Calculated properties

At the PET-OMat-S (machine-learned potential) level, PdAuZn (space group Cm) shows a lowest zone-centre optic mode frequency (negative when imaginary) of 61.47 1/cm.

According to r2SCAN, AlSbO4 (space group Cmmm) has an energy above the convex hull of 8 meV/atom, a cohesive energy of 5.22 eV atom⁻¹, a theoretical density of 5.77 g cm⁻³ and a formation energy per atom including spin-orbit coupling of -2.299 eV atom⁻¹.

According to PBEsol, the (100) surface of Ag2GeO3 (space group Cmc21) (4.8 Å thick film) has a surface EA of 4.4 eV.

At the HSE06 level, Sr3GaN3 (space group P63/m) shows a theoretical energy band gap of 1.4 eV.

According to r2SCAN, Sr2LaSbO6 (space group P21/c) (calculated at 300 K) has a 100 × F_cubic/F_harmonic at classical thermal displacements of 15, a percentage share of four-phonon interactions in the scattering of heat-conducting phonons of 12 and a percentage of lattice thermal conductivity from wave-like tunnelling of 18.

At the BEEF-vdW level, a lead dopant on an indium site (site 2 of 3) in BiIn3Se6 (space group P21/m) (1 of 12 replaced) (remark: doubtful: it includes the strain energy of another functional's geometry) shows a substitution energy E_sub of 0.7 eV.

At the r2SCAN level, a neutral hafnium-site vacancy in HfMn2Pt9 (space group P4/mmm) (Hf-rich chemical potentials) shows a ΔE_f without atomic relaxation of 5.38 eV and a change in total magnetic moment of -1.3 μ_B.

According to HSE06, rhombohedral Sb (space group R-3m) (+3% equibiaxial strain in (10-10)) (remark: without LO-TO splitting) has a highest-frequency Γ mode without LO–TO splitting of 169 1/cm. As measured, unstrained Sb (R-3m) has a highest zone-centre phonon of 155.8 cm⁻¹ (single crystal, 7 K, femtosecond pump-probe reflectivity).

At the HSE06 level, Nb2AlC (space group R-3m) (+3% biaxial strain in the (0001) plane) shows a lowest zone-centre optic mode frequency (negative when imaginary) of 167.1 1/cm.

At the r2SCAN+rVV10 level, Pm-3m LaZn(110) on top of P4mm lead titanate (100) (remark: this method failed a lab check: work of separation) shows a work of interfacial separation of 2.38 J/m2.

According to r2SCAN, BeMg4Se5 (space group I-4) has an average volume per atom of 24 A^3/atom.

According to r2SCAN, a neutral O vacancy in CaZrO3 (space group R3c) (O-rich) has an E_f of 7.1 eV.